Computed values

crystal  space group  theory  polycrystalline transverse sound velocity [km/s]  θD from the mean sound velocity [K]  experimental value
AgRhW2  Pmm2, orthorhombic  HSE06  2.491  336.1  -
Cd2SnPbPAs3  P1  BEEF-vdW  1.897  202.8  -
HgMgTe2  P-4m2, tetragonal  PET-OMAD-S (machine-learned potential)  1.206  125.4  -
Ba2Mg2Au2SiGe3  C2  PET-MAD-S 1.6 (machine-learned potential)  2.401  279.0  -
AgCo2Ru2  I4mm, tetragonal  PBEsol  3.110  442.6  -
GaPRb  C2/m, monoclinic  r2SCAN  2.272  254.1  -
CsKNa2Te2  I-4m2, tetragonal  MACE-MPA-0 (machine-learned potential)  1.472  145.3  -
GaN  P42/mnm, tetragonal  PBEsol  3.889  565.5  GaN (P63mc): transverse speed of sound 4.444 km/s (single crystal, average of measured single-crystal elastic constants); GaN (wurtzite, P63mc): Debye temperature 600 K
BiLi9Sb2  Immm, orthorhombic  PET-OMAD-S (machine-learned potential)  2.291  290.8  -
Au2Nb3V  C2/m, monoclinic  PET-OMAD-S (machine-learned potential)  1.892  250.1  -